Calculations on U$_2$PdGa$_3$ [P6/mmm, #191] with r²SCAN yield a theoretical band gap E$_g$ of 0.00 eV.

With HSE, we obtain for Hg$_2$SiS$_4$ [I$\bar{4}$2m, #121] a theoretical band gap E$_g$ of 2.22 eV.

With GGA-PBEsol, we obtain for a (001) slab of Ti$_3$Pd$_4$ [I4/mmm, #139] (film 10.2 angstroms in thickness) a theoretical band gap E$_g$ of 0.00 eV.

With optPBE-vdW, we obtain for NbSn [Pm-3m] a theoretical band gap E$_g$ of 0.00 eV.

With GGA-PBEsol, we obtain for Ag4Zn3 [I4/mmm] a theoretical band gap E$_g$ of 0.00 eV.

Calculations on SnTeS$_4$ [P2/m, #10] (shear strain of +3% between the [100] and [010] directions) with evGW@r2SCAN yield a theoretical band gap E$_g$ of 1.45 eV.

With vdW-DF-C09, we obtain for Cu$_4$Cd$_2$HfSnS$_8$ [Amm2, #38] a theoretical band gap E$_g$ of 0.61 eV.

Calculations on EuAl$_2$AmO$_6$ [Imm2, #44] with HSE yield a theoretical band gap E$_g$ of 1.02 eV.

Calculations on AgCuCdGeS$_4$ [I$\bar{4}$, #82] with HSE06+D3 yield a theoretical band gap E$_g$ of 1.94 eV.

With AM05, we obtain for K$_2$NiCl$_4$ [I4/mmm, #139] a theoretical band gap E$_g$ of 0.00 eV.

Calculations on NaAl$_2$SnP$_3$ [R3m, #160] with HSE yield a theoretical band gap E$_g$ of 1.64 eV.

Calculations on Rb$_2$LaCeO$_4$ [P2/m, #10] with HSE yield a theoretical band gap E$_g$ of 2.46 eV.

With optB88-vdW, we obtain for RbLiZrF$_6$ [P312, #149] a theoretical band gap E$_g$ of 7.20 eV.

Calculations on a (010) slab of Cs$_2$SiH$_2$F$_4$ [C2/m, #12] (film 11.8 angstroms in thickness) with N12-SX yield a theoretical band gap E$_g$ of 5.13 eV.

With DD-r2SCANH with spin-orbit coupling, we obtain for CaC2-type BaO$_2$ a theoretical band gap E$_g$ of 5.27 eV.

With HSE, we obtain for BaMnAsF [P4/nmm, #129] a theoretical band gap E$_g$ of 1.86 eV.

Calculations on HgCd$_2$SeS$_2$ [Cmc2$_1$, #36] with GW (G₀W₀@r2SCAN) yield a theoretical band gap E$_g$ of 1.50 eV.

Calculations on Na$_2$Ca$_2$F$_7$ [P$\bar{4}$m2, #115] with HSE yield a theoretical band gap E$_g$ of 1.79 eV.

Calculations on a sheet of Mo2Te2SeS with sX-LDA yield a theoretical band gap E$_g$ of 1.53 eV.

Calculations on a (10$\bar{1}$0) slab of hexagonal Ni$_3$Sn (film 13.6 angstroms in thickness) with vdW-DF3-opt2 yield a theoretical band gap E$_g$ of 0.00 eV. Experimentally, bulk Ni3Sn (P63/mmc) has a band gap of 0 eV (a metal, no gap).

With r²SCAN, we obtain for Na$_4$Al$_3$Ge$_3$O$_{12}$(OH) [R3c, #161] a theoretical band gap E$_g$ of 4.17 eV.

Calculations on Hf2Te3 [R-3] with HSE yield a theoretical band gap E$_g$ of 0.00 eV.

Calculations on Bi$_2$NiOsO$_8$ [P$\bar{1}$, #2] with HSE yield a theoretical band gap E$_g$ of 0.19 eV.

With HSE12s+SOC, we obtain for Ag2ZnIn2Se4S [Cm] a theoretical band gap E$_g$ of 1.15 eV.